DFT results

r2SCAN gives CaBaSi (space group P4/nmm) a square root of the per-axis mean-square displacement (MSD) of Ba at 298 K of 0.145 angstrom, a square root of the per-axis mean-square displacement (MSD) of Ca at 298 K of 0.111 angstrom and a square root of the per-axis mean-square displacement (MSD) of Si at 298 K of 0.113 angstrom.

r2SCAN gives NaCl-type YSe a scattering efficiency of the strongest Raman line of 0 ×10⁻⁹ per cm per sr and a summed Raman efficiency ΣS_i (all peaks) of 0 ×10⁻⁹ per cm per sr.

r2SCAN predicts that Hg₂AgAc₃ (space group Cmmm) has a L* of 83, a redness (a*) of -1, a CIELAB yellow-blue coordinate b* of -2 and a C* value in CIELAB color space of 2.

PBEsol predicts that PdV₅ (space group P4/mmm) has a N(E) within ~0.2 eV of EF of 1.117 states/eV per atom.

r2SCAN gives InAg₃Sc (space group Cmcm) a n(In 5p) per atom summed over filled states of 2.9 and an occupied In 5p band centre relative to EF of -2.97 eV.

r2SCAN+rVV10 gives amorphous (In₂O₃)₀.₂₅(SnO₂)₀.₃₆₂(GeO₂)₀.₂₃₇(ZnO)₀.₁₅ (remark: a learned potential made the glass) a Cahill-Pohl minimum thermal conductivity at 300 K of 0.89 W/(m K), a Cahill-Pohl minimum thermal conductivity at high temperature of 0.99 W/(m K), a longitudinal speed of sound of 4.81 km/s and a transverse sound speed cT of 2.48 km/s.

r2SCAN+rVV10 predicts that TmO₂H₂Cl (space group Pnma) has a specific isochoric heat capacity cv at T = 298 K of 0.411 J/(g K).

optB86b-vdW predicts that SnGe6C (space group Cm) (remark: doubtful: it includes the strain energy of another functional's geometry) has an E_f of 0.3 eV/atom.

r2SCAN gives X1-Lu₂SiO₅ a mean net atomic charge of Lu from Bader analysis of 2.24 e, a mean net atomic charge of Si from Bader analysis of 3.31 e and a mean net atomic charge of O from Bader analysis of -1.56 e.

r2SCAN gives beta-pyrochlore Os₂RbO₆ a logarithmic volume derivative of the magnetic moment of 1.33 and a hydrostatic bulk modulus of 137 GPa.

r2SCAN gives Co₂₁W₂B₆ (space group Fm3̄m) a square root of the per-axis mean-square displacement (MSD) of W at 0 K of 0.028 angstrom, a square root of the per-axis mean-square displacement (MSD) of Co at 0 K of 0.037 angstrom and a square root of the per-axis mean-square displacement (MSD) of B at 0 K of 0.056 angstrom.

r2SCAN+rVV10 gives Zn3BeTe4 (space group I-42m) (remark: without LO-TO splitting) a highest Γ-point phonon frequency of 437 cm⁻¹.

r2SCAN+U+rVV10 gives CrGe₂F₆ (space group C2/c) a formation energy relative to the convex hull of 176 meV/atom and a volumetric mass density of 4.07 g/cm3.

r2SCAN+rVV10 with HSE06 band edges gives P21/c BaO2H2(001) on R3m GeTe(11-20) a valence band offset (BaO₂H₂ relative to GeTe) of -2.12 eV and a conduction band offset (BaO₂H₂ relative to GeTe) of 3.65 eV.

r2SCAN+rVV10 predicts that the Hf₃Ge₂(100)/SnO₂(100) interface has a shortest distance across the interface of 1.92 angstrom and an interfacial dipole of -2.52 eV.

PET-OMAD-S (machine-learned potential) predicts that BeHgPbSe4 (space group I-4) has a Hill-averaged shear modulus GH of 16.20 GPa, a Young's modulus (Voigt–Reuss–Hill average) of 41.98 GPa, an elastic stiffness c11 of 46.68 GPa, an elastic stiffness c12 of 21.59 GPa, an elastic stiffness c13 of 31.34 GPa and an elastic stiffness c33 of 50.07 GPa.

r2SCAN predicts that Zn₄Ag₂Pd (space group P2/m) (remark: metallic, and in good metals electrons carry most of the heat) has a B/G of 4.31, a longitudinal wave velocity of 3.88 km/s, a vt of 1.63 km/s, a Debye velocity of 1.85 km/s, a Debye temperature (ΘD) of 221 K and an amorphous limit of the lattice thermal conductivity of 0.64 W/(m K).

r2SCAN predicts that Ga₂IrY₂ (space group C2/m) has an interband contribution to ε2 at 3 eV of 12 and an interband contribution to ε2 at 5 eV of 7.9.

r2SCAN gives FeRuRhGe (space group F-43m) an ωp of 4.14 eV, a √⟨v_F²⟩ of 4.20 ×10⁵ m/s, a resistivity–mean free path product (ρλ) of 17.4 ×10⁻¹⁶ Ω m² and a spin polarization of the current of 81 %.

r2SCAN predicts that IrYSi (space group Pnma) has a single-crystal elastic constant C11 of 262 GPa, a single-crystal elastic constant C12 of 78.6 GPa, a single-crystal elastic constant C13 of 118 GPa, a single-crystal elastic constant C22 of 267 GPa, a single-crystal elastic constant C23 of 127 GPa and a single-crystal elastic constant C33 of 193 GPa.

HSE06 gives Re₂CaBaO₆ (space group P4₂/nmc) a theoretical minimum direct band gap of 2.65 eV, a volumetric mass density of 8.59 g/cm3 and an energy above the convex hull of competing phases of 56 meV/atom.

r2SCAN+rVV10 predicts that C₉H₁₄Br₄ (space group P1̄) has a formation energy relative to the convex hull of 89 meV/atom, a cohesive energy of 4.11 eV/atom and a volumetric mass density of 2.51 g/cm3.

r2SCAN predicts that La3Ru4P4 (space group Immm) has a worst-axis ρ0λ of 38.5 ×10⁻¹⁶ Ω m².

r2SCAN gives cubic SrRuO3 (space group Pm-3m) an unscreened Drude plasma frequency ħω_p of 4.11 eV, a position of the lowest plasmon resonance of 1.65 eV, a width of the transparency window above the plasmon of 0.66 eV, a percentage of solar radiation absorbed by an opaque slab of 56 %, a luminous transmittance of a 10 nm thick film of 87 % and a mean ε2 over 800–2500 nm (interband only, no Drude term) of 0.74. Experimentally, SrRuO3 (Pnma) has a plasma energy of 3.41 eV (film, Drude-Lorentz fit to ellipsometry).